{"compound": "CsPrZnSeS2", "space_group": "Cmcm", "method": "r2SCAN+rVV10", "formation energy per atom [eV/atom]": -1.7}
{"compound": "monoclinic selenium(IV) oxide", "space_group": "Cc, monoclinic", "method": "r2SCAN+rVV10", "remark": "elastically unstable", "C46 [GPa]": -9.5}
{"compound": "monoclinic Ba₃PtGa₃", "space_group": "C2/m, monoclinic", "method": "DFT-r2SCAN", "DOS at E_F with SOC [per eV per atom]": 0.49}
{"compound": "lead fluoride (111)/CuZn(110) interface", "method": "r2SCAN+rVV10 with HSE06 band edges", "Schottky barrier to the conduction band [eV]": 2.19}
{"compound": "orthorhombic MnFe₈Pd₃", "space_group": "Pmmm, orthorhombic", "method": "SevenNet-0 (machine-learned potential)", "min. optical phonon freq. at Γ (imag. as negative) [1/cm]": -129.2}
{"compound": "Sr3Mg9Zn2", "space_group": "Immm", "method": "DFT-r2SCAN", "R(450 nm) [%]": 68, "R(550 nm) [%]": 72, "R(633 nm) [%]": 74, "R(650 nm) [%]": 75}
{"compound": "ScCl3", "space_group": "R-3", "method": "r2SCAN+rVV10", "frequency of the highest phonon mode [1/cm]": 398, "highest zone-centre LO frequency [1/cm]": 397, "mean phonon frequency [1/cm]": 191, "T_D derived from the average phonon frequency [K]": 367, "largest gap in the vibrational density of states (VDOS) [1/cm]": 17, "phonon zero-point energy E_ZP [meV per atom]": 35.6}
{"compound": "monoclinic NbMo₂S₄", "space_group": "C2/m, monoclinic", "method": "DFT-r2SCAN", "mean atomic volume [A^3/atom]": 17}
{"compound": "monoclinic LiCuP₂O₆", "space_group": "C2/c, monoclinic", "method": "DFT-r2SCAN", "electron density-of-states effective mass [m_0]": 0.71, "300 K effective density of conduction-band states N_C [cm^-3]": 1.5e+19, "ΔE to next CB [eV]": 2.22, "hole eff. mass [m_0]": 5.1, "DOS effective mass m*_DOS (holes) [m_0]": 4.3, "effective valence band density of states (300 K) [cm^-3]": 2.3e+20}
{"compound": "(100)-oriented tetragonal MoPt₄ surface", "space_group": "I4/m, tetragonal", "system": "d_slab = 15.5 Å", "method": "GAM", "computed electronic band gap [eV]": 0.0}
{"compound": "hexagonal RbTlSc₂S₄", "space_group": "P6̄m2, hexagonal", "method": "HSE06+BSE", "binding energy of the first direct exciton [eV]": 0.325}
{"compound": "InGaZnO4", "space_group": "P2/m", "system": "Si migration by the interstitial mechanism, ordered crystalline, charge +4", "method": "DFT-HSE06", "remark": "In r2SCAN a form with the displaced host atom further from the guest, or the host further rearranged, lies up to 0.4 eV below the lowest compact form", "E_mig along [0 1 0] [eV]": 1.93}
{"compound": "rhombohedral Rb₂MnZr₃S₈", "space_group": "R3m, rhombohedral", "method": "r2SCAN+rVV10", "magnitude of C_Q(Zr) [MHz]": 10.3, "highest zero-field quadrupole resonance frequency of the Zr nuclei [MHz]": 3.09}
{"compound": "monoclinic Zn₆Ga₂Al", "space_group": "C2/m, monoclinic", "method": "DFT-r2SCAN", "CIELAB lightness L*": 92, "a*": -1, "color parameter b*": -1, "chroma (C*_ab)": 2}
{"compound": "alpha-triniobium octabromide", "method": "rVV10", "mean atomic volume [A^3/atom]": 26, "experiment": "Nb3Br8 (R-3m): volume = 25.64 Å³/atom (diffraction)"}
{"compound": "rhombohedral Ca₂Fe₂Ni₁₅", "space_group": "R3̄m, rhombohedral", "method": "DFT-r2SCAN", "plasma frequency [eV]": 3.45, "rms electron group velocity at E_F [×10⁵ m/s]": 2.65, "interconnect figure of merit ρλ [×10⁻¹⁶ Ω m²]": 15.5, "lowest Drude plasma frequency [eV]": 3.41, "maximum plasma frequency [eV]": 3.52, "resistivity–mean free path product along the best axis [×10⁻¹⁶ Ω m²]": 14.1}
{"compound": "Na2ZnGe2Se6", "space_group": "I4/mcm", "method": "r2SCAN+rVV10", "in-plane (ab) hole effective mass [m_0]": 0.73, "hole effective mass along the c axis [m_0]": 1.1}
{"compound": "cubic Mn₂TaAl", "space_group": "Fm3̄m, cubic", "method": "DFT-r2SCAN", "C11 [GPa]": 169, "C12 [GPa]": 82.9, "C44 [GPa]": 109}
{"compound": "(001)-oriented alpha-ThSi2-type calcium disilicide surface", "system": "top layer half a plane of Ca, then Si", "method": "DFT-r2SCAN", "perpendicular relaxation of the outermost calcium atoms away from the slab's central plane [Å]": -0.14}
{"compound": "tetragonal ordered CrMnFeGe₀.₅Si₀.₅", "space_group": "P4̄m2, tetragonal", "method": "DFT-r2SCAN", "Cr 3d electron count per atom (filled states)": 5.1, "barycentre of the filled part of the Cr 3d band referenced to the Fermi energy [eV]": -2.50, "Mn 3d electron count per atom (filled states)": 5.7, "barycentre of the filled part of the Mn 3d band referenced to the Fermi energy [eV]": -2.86, "Fe 3d electron count per atom (filled states)": 6.8, "barycentre of the filled part of the Fe 3d band referenced to the Fermi energy [eV]": -2.87}
{"compound": "hexagonal Sc₄AlGeN₂", "space_group": "P6̄m2, hexagonal", "method": "DFT-r2SCAN", "Ge 4p electron count per atom (filled states)": 3.0, "barycentre of the filled part of the Ge 4p band referenced to the Fermi energy [eV]": -2.59, "N 2p electron count per atom (filled states)": 4.2, "barycentre of the filled part of the N 2p band referenced to the Fermi energy [eV]": -4.13}
{"compound": "K2Na2Sm4Nb2O13", "space_group": "C2/c", "method": "DFT-r2SCAN", "remark": "4f levels left out", "pressure derivative of the band gap [meV/GPa]": 14.6, "computed volume deformation potential of the band gap a_V [eV]": -1.31, "computed hydrostatic deformation potential of the lowest direct gap (dE/d ln V) [eV]": -1.27, "bulk modulus B [GPa]": 89.9}
{"compound": "C14H12ClIN2O3", "space_group": "P-1", "method": "r2SCAN+rVV10 shifted to the HSE06 gap", "static index of refraction (electronic only)": 1.82, "optical permittivity ε_opt": 3.31, "n(589 nm)": 1.88, "Δn (long-wavelength limit)": 0.404, "birefringence at 589 nm": 0.460, "Abbe number (ν_d)": 19}
{"compound": "orthorhombic BaLu₂O₄", "space_group": "Cmcm, orthorhombic", "system": "evaluated at temperature T = 300 K", "method": "DFT-r2SCAN", "cubic anharmonic force as a percentage of the harmonic force at classical thermal displacements": 16, "percentage contribution of four-phonon processes to the scattering of heat-carrying phonons": 7, "percentage contribution of tunneling to thermal conductivity": 4}